Calculated properties

With DFT (PBEsol), we obtain for the Ni-Rh-Al compound NiRh3Al4 (Im-3m, cubic) an isotropically averaged linear thermal expansion coefficient (TEC) at 300 K of 9.555 10⁻⁶/K, an average Grüneisen parameter at 300 K of 1.976, a Cp at 300 K of 184.08 J/(mol K) and a S_298.15 of 207.44 J/(mol K). Calculations on rock-salt SrTe (Fm-3m, cubic) with DFT (PBEsol) yield an isotropically averaged linear thermal expansion coefficient (TEC) at 300 K of 15.27 10⁻⁶/K, an average Grüneisen parameter at 300 K of 1.454, a Cp at 300 K of 49.90 J/(mol K) and a S_298.15 of 91.58 J/(mol K). When PbMoO4 (I41/a) is measured, the linear thermal expansion coefficient is 18.7 10⁻⁶/K (powder, 298 to 1173 K, high-temperature X-ray diffraction), the Grüneisen parameter is 1.362 (298 K, Hill average from single-crystal elastic constants, ultrasonic pulse), the heat capacity is 119 J/(mol K) (tetragonal, single crystal) and the standard entropy is 166.1 J/(mol K) (wulfenite, 298.15 K). Calculations on wulfenite (PbMoO4) (I41/a) with DFT (PBEsol) yield an isotropically averaged linear thermal expansion coefficient (TEC) at 300 K of 15.75 10⁻⁶/K, an average Grüneisen parameter at 300 K of 1.573, a Cp at 300 K of 120.66 J/(mol K) and a S_298.15 of 159.48 J/(mol K). Experiment gives BaO (Fm-3m) a linear thermal expansion coefficient of 17.8 10⁻⁶/K (B1, 293 to 1148 K), a Grüneisen parameter of 1.56, a heat capacity of 47.78 J/(mol K) and a standard entropy of 70.2 J/(mol K) (298 K). Calculations on rock-salt BaO with DFT (PBE) yield an isotropically averaged linear thermal expansion coefficient (TEC) at 300 K of 18.24 10⁻⁶/K, an average Grüneisen parameter at 300 K of 2.126, a Cp at 300 K of 48.80 J/(mol K) and a S_298.15 of 74.28 J/(mol K). With PET-OMAD-S (machine-learned potential), we obtain for B2 RuAl an isotropically averaged linear thermal expansion coefficient (TEC) at 300 K of 8.214 10⁻⁶/K, an average Grüneisen parameter at 300 K of 1.800, a Cp at 300 K of 44.98 J/(mol K) and a S_298.15 of 51.16 J/(mol K). Experiment gives CaS (Fm-3m) at ambient pressure a linear thermal expansion coefficient of 13.4 10⁻⁶/K (295 to 723.15 K, high-temperature X-ray powder diffraction), a heat capacity of 47.4 J/(mol K) (300 K) and a standard entropy of 13.5 cal/(mol K) (crystalline solid, 298.15 K, low-temperature calorimetry). With PET-OMAD-S (machine-learned potential), we obtain for rock-salt CaS (under an applied pressure of 4 GPa) an isotropically averaged linear thermal expansion coefficient (TEC) at 300 K of 11.76 10⁻⁶/K, an average Grüneisen parameter at 300 K of 1.505, a Cp at 300 K of 46.12 J/(mol K) and a S_298.15 of 52.84 J/(mol K). In experiments on CdTe (F-43m), the linear thermal expansion coefficient is 4.9 10⁻⁶/K (300 K), the Grüneisen parameter is -0.85 (zincblende, low-temperature limit, from thermal expansion), the heat capacity is 50.2 J/(mol K) (zincblende, 298.15 K) and the standard entropy is 100 J/(mol K) (single crystal, 298 K). Calculations on zinc-blende CdTe (F-43m) with DFT (PBEsol) yield an isotropically averaged linear thermal expansion coefficient (TEC) at 300 K of 5.087 10⁻⁶/K, an average Grüneisen parameter at 300 K of 0.542, a Cp at 300 K of 48.80 J/(mol K) and a S_298.15 of 94.82 J/(mol K). Calculations on ordered InSb0.5P0.5 (P-4m2, tetragonal) with PET-OMAD-S (machine-learned potential) yield an isotropically averaged linear thermal expansion coefficient (TEC) at 300 K of 5.843 10⁻⁶/K, an average Grüneisen parameter at 300 K of 0.684, a Cp at 300 K of 47.22 J/(mol K) and a S_298.15 of 77.32 J/(mol K). Calculations on ordered ZnTe0.75Se0.25 (P-43m, cubic) with PET-OMAD-S (machine-learned potential) yield an isotropically averaged linear thermal expansion coefficient (TEC) at 300 K of 7.929 10⁻⁶/K, an average Grüneisen parameter at 300 K of 0.820, a Cp at 300 K of 48.20 J/(mol K) and a S_298.15 of 80.10 J/(mol K). In experiments on NaF (Fm-3m), the linear thermal expansion coefficient is 33.5 10⁻⁶/K (cubic, single crystal), the Grüneisen parameter is 1.51 (NaCl structure, from thermal data), the heat capacity is 46.85 J/(mol K) (298 K) and the standard entropy is 12.26 cal/(mol K) (villiaumite, 298.15 K). With PET-OMAD-S (machine-learned potential), we obtain for rock-salt NaF (Fm-3m, cubic) an isotropically averaged linear thermal expansion coefficient (TEC) at 300 K of 34.96 10⁻⁶/K, an average Grüneisen parameter at 300 K of 1.619, a Cp at 300 K of 47.70 J/(mol K) and a S_298.15 of 52.38 J/(mol K). When LiF (Fm-3m) at ambient pressure is measured, the linear thermal expansion coefficient is 32.9 10⁻⁶/K (283 K), the Grüneisen parameter is 1.58 (283 K) and the heat capacity is 41.6 J/(mol K) (298 K). When LiF (cubic, Fm-3m) at ambient pressure is measured, the standard entropy is 35.9 J/(mol K) (298 K). With DFT (PBE), we obtain for LiF (Fm-3m) (at 20 GPa) an isotropically averaged linear thermal expansion coefficient (TEC) at 300 K of 13.69 10⁻⁶/K, an average Grüneisen parameter at 300 K of 1.359, a Cp at 300 K of 36.68 J/(mol K) and a S_298.15 of 26.20 J/(mol K). Calculations on ordered K2Te0.25Se0.75 (Pm-3m, cubic) with PET-OMAD-S (machine-learned potential) yield an isotropically averaged linear thermal expansion coefficient (TEC) at 300 K of 36.09 10⁻⁶/K, an average Grüneisen parameter at 300 K of 1.689, a Cp at 300 K of 77.40 J/(mol K) and a S_298.15 of 137.49 J/(mol K). As measured, SnSb (phase not stated) has a linear thermal expansion coefficient of 15.8 10⁻⁶/K (298 K). Calculations on rock-salt SnSb (Fm-3m, cubic) with DFT (PBE) yield an isotropically averaged linear thermal expansion coefficient (TEC) at 300 K of 20.16 10⁻⁶/K, an average Grüneisen parameter at 300 K of 2.250, a Cp at 300 K of 51.92 J/(mol K) and a S_298.15 of 99.76 J/(mol K). In experiments on KH (Fm-3m), the linear thermal expansion coefficient is 36 10⁻⁶/K (300 to 673 K) and the heat capacity is 37.91 J/(mol K). Calculations on rock-salt KH with DFT (PBE) (remark: doubtful) yield an isotropically averaged linear thermal expansion coefficient (TEC) at 300 K of 39.78 10⁻⁶/K, an average Grüneisen parameter at 300 K of 1.204, a Cp at 300 K of 39.98 J/(mol K) and a S_298.15 of 51.70 J/(mol K). With DFT (PBEsol), we obtain for SrCa2NSb (P4/mmm, tetragonal) an isotropically averaged linear thermal expansion coefficient (TEC) at 300 K of 12.99 10⁻⁶/K, an average Grüneisen parameter at 300 K of 1.405, a Cp at 300 K of 117.10 J/(mol K) and a S_298.15 of 167.30 J/(mol K). In experiments on SnTe (Fm-3m), the heat capacity is 12.422 cal/(mol K) (298 K). In experiments on SnTe (cubic, Fm-3m), the linear thermal expansion coefficient is 21 10⁻⁶/K (270 K) and the standard entropy is 103 J/(mol K). With DFT (PBEsol), we obtain for tin telluride (SnTe) (R3m, rhombohedral) an isotropically averaged linear thermal expansion coefficient (TEC) at 300 K of 18.63 10⁻⁶/K, a linear thermal expansion coefficient perpendicular to the c axis at 300 K of 18.37 10⁻⁶/K, an average Grüneisen parameter at 300 K of 1.994, a Cp at 300 K of 50.86 J/(mol K) and a S_298.15 of 100.04 J/(mol K).